formula  space group  case  functional  result  measured
lead tantalum selenide PbTaSe2  P-6m2  -  revTPSS  lattice parameter along the a axis 3.430 Å; c 9.412 Å  a = 3.45, c = 9.35 Å (alpha phase, hexagonal, X-ray diffraction)
cristobalite-type germanium oxide  P41212  -  r2SCAN  elastic stiffness constant C11 48.5 GPa; elastic stiffness constant C12 2.7 GPa; elastic stiffness constant C13 9.7 GPa; elastic stiffness constant C33 43.2 GPa; elastic stiffness constant C44 46.7 GPa; elastic stiffness constant C66 12.9 GPa  -
NbS2Br2  C2/m  -  r2SCAN+rVV10  rms displacement of Nb along the a axis at 298 K 0.089 Å; root-mean-square displacement of niobium atoms along b at 298 K 0.076 Å; rms thermal displacement of Nb atoms parallel to c at 298 K 0.108 Å; rms displacement of S along the a axis at 298 K 0.116 Å; root-mean-square displacement of sulfur atoms along b at 298 K 0.104 Å; rms thermal displacement of S atoms parallel to c at 298 K 0.134 Å  -
lanthanum hexaferrite  P63/mmc  -  r2SCAN+U  computed bandgap energy 0.53 eV  -
calcite-type zinc(II) carbonate  -  -  r2SCAN  low-frequency dielectric constant 9.7  static permittivity = 9.5 (smithsonite)
bismuth molybdenum oxide Bi6MoO12  R-3  temperature: 900, bands: hse06, carriers: electrons, doping: 19  perturbation theory (r2SCAN)  high-frequency dielectric constant used as input to AMSET 6.6  -
chromium heminitride  I41/amd  -  r2SCAN  worst-axis ρ0λ 25.9 ×10⁻¹⁶ Ω m²  -
V3BeN  Cmcm  spin-orbit: if heavy  r2SCAN  electron-phonon-coupling-weighted log-average phonon energy 28.5 meV; clean-limit London penetration depth (r2SCAN, with any spin-orbit correction) 79 nm; ξ0 (clean limit, r2SCAN + any SOC correction) 492 nm; r2SCAN λ⟨ω²⟩ with spin-orbit correction where applied 544 meV²  -
manganese gallium carbide Mn21Ga2C6  C2  -  r2SCAN  heat of formation 0.01 eV per atom  -
LiIn(IO3)4  P-1  electrons  HSE06+SOC  thermoelectric power at 600 K and a carrier density of 1e+18 cm⁻³ -658 μV/K; thermoelectric power at 600 K and a carrier density of 1e+19 cm⁻³ -460 μV/K; thermoelectric power at 600 K and a carrier density of 1e+20 cm⁻³ -265 μV/K; thermoelectric power at 600 K and a carrier density of 1e+21 cm⁻³ -95 μV/K  -
Ca3Ti2O7  Imm2  -  r2SCAN  ⟨ħω_LO⟩ 77 meV  -
La-Sc-Mg-Ag compound LaScMg2Ag4  R-3m  -  r2SCAN  dNN(Sc–Ag) 2.76 Å; dNN(Mg–Ag) 2.90 Å; dNN(La–Ag) 3.18 Å  -